First-principles data

crystal  symmetry  case  experimental value  theory  result
Co2 Fe4 Ge1 Si1  P-4m2  -  -  DFT-r2SCAN  unscreened free-carrier plasma energy ħω_p 5.52 eV; lowest plasmon energy 21.48 eV; LSPR quality factor −ε′/ε″ (λ = 633 nm) 0.10; percentage of solar radiation absorbed by an opaque slab 41 %; daylight transmittance of a 10 nm film 17 %; energy width ΔE of the hyperbolic window 0.00 eV
B3 Ca5 F1 O9  Cm  at a pressure of 2 GPa  B3 Ca5 F1 O9 (Cm) at ambient pressure: volume = 12.59 Å³/atom (diffraction)  DFT-r2SCAN  mean atomic volume 12 Å3/atom
F6 K2 Mg1 Zn1  Fm-3m  -  -  DFT-PBEsol  transverse sound velocity vt of the polycrystalline aggregate 3.363 km/s; Debye temperature from elastic constants 474.6 K
Ba4SeTe3  Pmmm  -2.4% biaxial strain in the (001) plane, other dimensions held  -  DFT-r2SCAN  lowest ω_opt(Γ) (< 0 if imaginary) 40.36 cm^-1; average ε∞ 5.357; static refractive index n(0) averaged over directions 2.314
LiGeTe2  P-1  -  -  DFT-r2SCAN  clamped-ion permittivity ε∞ computed with the r2SCAN functional 8.61
LiBaH3  Pm-3m  -  -  r²SCAN shifted to the HSE06 gap  E_onset (direct absorption, α = 10/μm) 4.55 eV; coefficient of direct absorption for 589 nm light 0.00 per μm; maximum theoretical PV efficiency for a 0.5-micrometer-thick absorber (direct absorption only) 0.5 %
In1 Mg1 Sr2  P4/mmm  -  -  DFT-r2SCAN  enthalpy of formation -0.3 eV/atom
Be1 Cu1 P1  P4/nmm  -  -  DFT-r2SCAN  mn* parallel to the (001) plane 0.31 m₀; effective electron mass in the c direction 2.2 m₀